Ca₂YRuO₆ (P2₁/c, monoclinic) by r2SCAN and HSE06 => static relative permittivity 22.4
Ba₂CaCu₂HgO₆ (P4/mmm, tetragonal) by r2SCAN and HSE06 => static relative permittivity 11.2
SrMgS₂O₈ (R3̄, rhombohedral) by GGA-PBEsol => static relative permittivity 9.4
Na3P3O6N3H3·H2O (C2) by r²SCAN => static relative permittivity 5.8
Fe2VAl (Fm-3m) by r²SCAN => static relative permittivity 72.1
LaAuO (P4/nmm, tetragonal) by r²SCAN => static relative permittivity 24.2
Cs₂CuAuCl₆ (I4/mmm, tetragonal) by GGA-PBEsol (remark: doubtful) => static relative permittivity 18.3
Mg₃MoN₄ (Pmn2₁, orthorhombic) by r2SCANh => static relative permittivity 9.5
Sr₂GeN₂F₂ (P3̄m1, trigonal) by GGA-PBEsol => static relative permittivity 7.6
CuTaF₆ (R3̄, rhombohedral) by r²SCAN => static relative permittivity 8.1
YbClF (P4/nmm, tetragonal) by r²SCAN => static relative permittivity 9.5
LaAuO₂ (R3̄m, rhombohedral), at 8 GPa by GGA-PBEsol => static relative permittivity 12.0
NaHgSe (C2/m, monoclinic) by r²SCAN => static relative permittivity 10.0
C₂₀H₁₀CoN₁₂ (P1̄, triclinic) by r2SCAN+rVV10 and HSE06 => static relative permittivity 3.6
Na2HgTe2 (I4/mmm) by GGA-PBEsol (remark: doubtful) => static relative permittivity 8.8
ZnSe (R3m, rhombohedral) by r²SCAN => static relative permittivity 9.3; vs experiment: ZnSe (F-43m): static permittivity 9.2 (300 K)
fergusonite-type NdTaO₄ by r²SCAN => static relative permittivity 20.0; vs experiment: static permittivity 18.7 (M-type fergusonite, I2/a, ceramic, 300 K, infrared reflectivity fit)
Cd3Zn2S4Se (R3m) by GGA-PBEsol (remark: doubtful) => static relative permittivity 10.2
Sr₄N₂S (Cmcm, orthorhombic) by r²SCAN => static relative permittivity 25.9
K2LuTlI6 (R3) by r²SCAN => static relative permittivity 8.2
chalcopyrite LiInSe₂ by r2SCAN and r2SCAN+rVV10 => static relative permittivity 8.2; vs experiment: LiInSe2 (orthorhombic, Pna21): static permittivity 8.5
rhombohedral Bi₂Te₃ (R3̄m, rhombohedral) by GGA-PBE => static relative permittivity 69.9; vs experiment: static permittivity 290 (in the basal plane)
CaZnOS (Cmc21) by r²SCAN => static relative permittivity 9.8
MgCrO₄ (C2/m, monoclinic) by r²SCAN => static relative permittivity 7.4